First-principles data

When CaLiZrIn (F4̄3m) is calculated with DFT (r2SCAN), the DOS within ~0.2 eV of EF is 0.720 states/eV per atom and the ⟨vF⟩ is 2.412 10⁵ m/s.
When 3R-TaSe₂ (shear strain of +3% between the [11̄00] and [112̄0] directions) is calculated with rVV10, the DOS within ~0.2 eV of EF is 0.842 states/eV per atom, the ⟨vF⟩ is 2.517 10⁵ m/s, the energy relative to the unstrained structure is 3.230 meV/atom and the shearing stress (τ) is 1.475 GPa.
When LuIn₄ (P2₁/m) is calculated with optB86b-vdW, the DOS within ~0.2 eV of EF is 0.483 states/eV per atom.
When the (10-11) surface of TaMo6 (R-3m) (7.6 Å film) is calculated with DFT (PBEsol), the DOS within ~0.2 eV of EF is 0.937 states/eV per atom.
We ran vdW-DF-cx on IrNiCu2 (C2/m) (-2% biaxial strain in the (100) plane) and found that its DOS within ~0.2 eV of EF is 0.922 states/eV per atom and its ⟨vF⟩ is 3.020 10⁵ m/s.
Experiment gives CsCo2Se2 (I4/mmm) an ordered moment of 0.52 μB (single crystal, for Co, SQUID-VSM magnetisation). We ran DFT (LDA) on CsCo₂Se₂ (I4/mmm) and found that its DOS within ~0.2 eV of EF is 0.878 states/eV per atom, its degree of spin polarisation around EF is 32.77 %, its maximum local spin moment is 0.632 μ_B, its magnetocrystalline anisotropy energy (positive for an easy axis) is -0.144 meV/atom, its MCA energy density (+ easy axis, − easy plane) is -1.150 MJ/m³ and its element-resolved orbital moment for the most magnetic element is 0.017 μ_B.
We ran WC on MgScCu2 (Fm-3m) (+2% biaxial strain in the (111) plane, other dimensions held) and found that its DOS within ~0.2 eV of EF is 0.724 states/eV per atom and its ⟨vF⟩ is 4.759 10⁵ m/s.
We ran hybrid DFT (HSE06) on the (111) surface of Ir2Si (Fm-3m) (12.9 Å film) and found that its DOS within ~0.2 eV of EF is 0.539 states/eV per atom.